DFT results

DyRuAsO [P4/nmm], on the lattice of LaRuAsO
functional: PBEsol+DMFT
electronic specific heat coefficient: 2.880 mJ/(mol K²)

CsCl-type CoSi [Pm-3m]
functional: PBEsol+DMFT
electronic specific heat coefficient: 6.630 mJ/(mol K²)
measured: CoSi (P213): Sommerfeld coefficient 1.3 mJ/(mol K²)

V4Au2CN [P-3m1]
functional: PBEsol+DMFT
electronic specific heat coefficient: 13.400 mJ/(mol K²)

Fe2TlS2 [I4/mmm]
functional: PBEsol+DMFT
electronic specific heat coefficient: 4.605 mJ/(mol K²)

Cu3Au-type Ni$_{3}$In
functional: PBEsol+DMFT
electronic specific heat coefficient: 26.224 mJ/(mol K²)
measured: Ni3In (P63/mmc): Sommerfeld coefficient 51.6 mJ/(mol K²) (with the phonons' share taken from Ni₃Sn, at a low temperature, from the heat capacity, on a sintered polycrystal)

ScHfRhCo(110) [#216], 11.2 Å thick film
functional: PBEsol+DMFT
electronic specific heat coefficient: 6.888 mJ/(mol K²)

Sc$_{4}$TiN$_{4}$ [#87]
functional: PBEsol+DMFT
electronic specific heat coefficient: 8.046 mJ/(mol K²)

TiWSi$_{4}$ [#129]
functional: PBEsol+DMFT
electronic specific heat coefficient: 5.742 mJ/(mol K²)